Calculated properties

- monoclinic LaBiO4 (space group P2_1/c): r2SCAN + SOC (remark: The undoped crystal's own electrons and holes change the coefficient by 10 μV/K or more up to 10¹⁸ per cm³ at 900 K, and the second set's often at heavier doping and lower temperature too. Those values hang on the gap, and on giving electrons and holes the same relaxation time. r2SCAN usually makes a gap too narrow. HSE06 gives these bands a gap of 2.23 eV) intrinsic conductivity per unit relaxation time (σ/τ) along the best-conducting principal axis at T = 900 K 0.0028 ×10¹⁸ per Ω m s, undoped electrical conductivity over relaxation time along the second principal axis at 900 K 0.0024 ×10¹⁸ per Ω m s, intrinsic conductivity per relaxation time σ/τ at 900 K along the least conductive axis 0.0015 ×10¹⁸ per Ω m s
- hexagonal La6IrTe2 (space group P-62m): r2SCAN+rVV10 DOS at the Fermi level (SOC included) 0.76 per eV per atom
- cubic La2AgSi (space group Fm-3m): LDA mean atomic volume 24.7 A^3/atom
- orthorhombic NbMoGe (space group Pnma): r²SCAN size of the Mo NMR quadrupolar coupling CQ 2.86 MHz, position of the highest-frequency peak in the molybdenum NQR spectrum 0.850 MHz, EFG Vzz (Ge) -4.45 ×10²¹ V/m², electric field gradient asymmetry η at the germanium nucleus 0.32, size of the Ge NMR quadrupolar coupling CQ 21.1 MHz, position of the highest-frequency peak in the germanium NQR spectrum 3.49 MHz
- La2RhGa4Sn2 (space group I4/mmm), 119Sn Mössbauer spectrum: r²SCAN isomer shift (IS) at the Sn site relative to CaSnO3 or SnO2 1.94 mm/s, Mössbauer quadrupole splitting of tin -0.01 mm/s
- hexagonal Cu2Sn3 (space group P6_3/mmc): r²SCAN (remark: metallic, and in good metals electrons carry most of the heat) K/μ 2.95, longitudinal speed of sound 3.82 km s⁻¹, transverse sound velocity 1.85 km s⁻¹, Debye velocity 2.08 km s⁻¹, θD 225 K, κ_min 0.56 W m-1 K-1
- tetragonal Al2TeS2 (space group I4_1md), (100) face, top layer Al, then S and Al2Te2S2: r2SCAN+rVV10 ESS − EV (filled surface states) 0.15 eV, unoccupied surface-state position below the conduction band edge 1.21 eV, scalar surface stress ½ Tr f (positive if tensile) -0.2 N/m
- orthorhombic Ba3Ti2O7 (space group Fmm2), (110) face, top layer a half-occupied layer of O, then BaO, a half-occupied layer of O and Ti: r²SCAN scalar surface stress ½ Tr f (positive if tensile) -0.5 N/m
- ZrB2 in contact with AlN(000-1): r2SCAN with HSE06 band edges (remark: this method failed its lab check) ΦBn 0.17 eV, ΦBp 5.44 eV
- monoclinic Na2Ga2O2SSe (space group Pm), neutral sulfur antisite on the selenium site, supercell size: 32 atoms: HSE average outward relaxation of the first-neighbor shell around the defect -0.043 angstrom, largest atomic shift in the host crystal 0.074 angstrom
- trigonal SrGe4O9 (space group P321): r²SCAN optical dielectric constant 3.21, ε_ionic 9.32, refractive index 1.79, birefringence 0.002, normal-incidence reflectance below the band gap 0.080, electronic polarizability 18.0 Å³ per formula unit
- C9H6N2OS2 (space group P-1): r2SCAN + SOC valence-band spin splitting 0.00 meV, linear-in-k valence-band spin-splitting parameter 0.00 eV Å, spin splitting ΔCB 0.00 meV, spin-splitting parameter α of the conduction band 0.00 eV Å
- monoclinic La2AuP2O (space group C2/m), free holes: HSE06 + SOC Seebeck coefficient at 300 K and a carrier concentration of 1e+18 cm⁻³ 232 μV/K, Seebeck coefficient at 300 K and a carrier concentration of 1e+19 cm⁻³ 243 μV/K, Seebeck coefficient at 300 K and a carrier concentration of 1e+20 cm⁻³ 85 μV/K
- tetragonal Ag2CrO4 (silver chromate) (space group I-42m): r²SCAN per-atom electron population of the occupied Ag(4d) states 9.8, mean energy of the filled silver 4d states measured from the valence band edge -1.77 eV, per-atom electron population of the occupied Cr(3d) states 4.0, mean energy of the filled chromium 3d states measured from the valence band edge -4.65 eV, per-atom electron population of the occupied O(2p) states 4.8, mean energy of the filled oxygen 2p states measured from the valence band edge -3.60 eV
- largely disordered NiZr on amorphous ZrO2 with 7 O/nm² between them: r2SCAN with HSE06 band edges (remark: a learned potential made the glass; doubtful) ΦBp 4.22 eV
- triclinic C7H7ClN2S (space group P-1), P = 2 GPa: rVV10 (remark: doubtful) reciprocal of the direction-averaged inverse hole effective mass 2.718 m_0
- trigonal PdPtBr6 (space group P-31m): r2SCAN+rVV10 ⟨q_Bader⟩(Pd) 0.64 e, ⟨q_Bader⟩(Pt) 0.65 e, ⟨q_Bader⟩(Br) -0.22 e
- triclinic AgBiP2S6 (space group P-1): r2SCAN + SOC (remark: The undoped crystal's own electrons and holes change the coefficient by 10 μV/K or more up to 10¹⁸ per cm³ at 900 K, and the second set's often at heavier doping and lower temperature too. Those values hang on the gap, and on giving electrons and holes the same relaxation time. r2SCAN usually makes a gap too narrow. HSE06 gives these bands a gap of 1.56 eV) intrinsic electrical conductivity divided by the relaxation time at 600 K 0.00023 ×10¹⁸ per Ω m s, intrinsic electrical conductivity divided by the relaxation time at 900 K 0.010 ×10¹⁸ per Ω m s
- orthorhombic LiEuBi (space group Pnma): r2SCAN+rVV10 d ln M/d ln V -0.01, K 34.6 GPa
- monoclinic CuP4I (space group P2_1): r²SCAN closest Cu–P contact distance 2.19 angstrom, smallest phosphorus–phosphorus separation d_min 2.19 angstrom, closest Cu–I contact distance 2.56 angstrom
- SrCuP2O7 (space group P21/c): r²SCAN elastic stiffness constant C46 -17.4 GPa
- trigonal Ga5AlSb5As (space group P3m1): PET-MAD-S 1.6 (machine-learned potential) (remark: without LO-TO splitting) highest phonon wavenumber at q = 0 (without LO–TO splitting) 335 cm-1
- tetragonal K2Na(NH2)3 (space group P4_2/m), (001) face, top layer a half-occupied layer of K, then 2 H, from the bulk band edges: r²SCAN E_vac − E_CBM 1.37 eV
- AuSn3P2 (space group I4/mmm): r²SCAN interband imaginary permittivity ε″ at 3 eV 14, interband imaginary permittivity ε″ at 5 eV 4.3
- tetragonal ZrS (zirconium monosulfide) (space group P4/nmm): r²SCAN zero-point lattice expansion ΔV/V 0.49 % of volume, equilibrium volume at 300 K 18.24 A^3/atom, crystal density (300 K) 5.61 g/cm^3, bulk modulus without zero-point or thermal effects 119 GPa, bulk modulus B at 0 K 116 GPa, bulk modulus B at 300 K 113 GPa [experiment: volume = 19.88 Å³/atom (diffraction)]
- rhombohedral Sr3V2O8 (strontium orthovanadate) (space group R-3m), mobile electrons: HSE06 + SOC max. power factor/τ (T = 300 K) 15 ×10¹⁰ W/(m K² s), max. power factor/τ (T = 600 K) 22 ×10¹⁰ W/(m K² s), max. power factor/τ (T = 900 K) 23 ×10¹⁰ W/(m K² s)
- SrLa4Te5 (space group I4/mmm): HSE computed VBM–CBM gap 0.00 eV
- rhombohedral Bi6MoO12 (space group R-3): r²SCAN hole eff. mass (ab plane) 0.87 m_0, mh* (∥ c) 3.4 m_0
- monoclinic La2IrAuGa (space group P2_1/m): r²SCAN resistivity–mean free path product along the worst axis 24.6 ×10⁻¹⁶ Ω m²
- rhombohedral YScN2 (space group R-3m): PET-MAD-S 1.6 (machine-learned potential) energy difference ΔE with respect to the C2 ordered configuration -6.238 meV/atom
- TlSe-type thallium indium diselenide, mobile electrons: HSE06 + SOC max. power factor/τ (T = 300 K) 3.3 ×10¹⁰ W/(m K² s), max. power factor/τ (T = 600 K) 11 ×10¹⁰ W/(m K² s), max. power factor/τ (T = 900 K) 21 ×10¹⁰ W/(m K² s)
- orthorhombic LaYNi8Ge2 (space group Immm): LDA (remark: doubtful: it includes the strain energy of another functional's geometry) mixing energy relative to LaNi4Ge and YNi4Ge in the Cmmm structure 1.587 meV/atom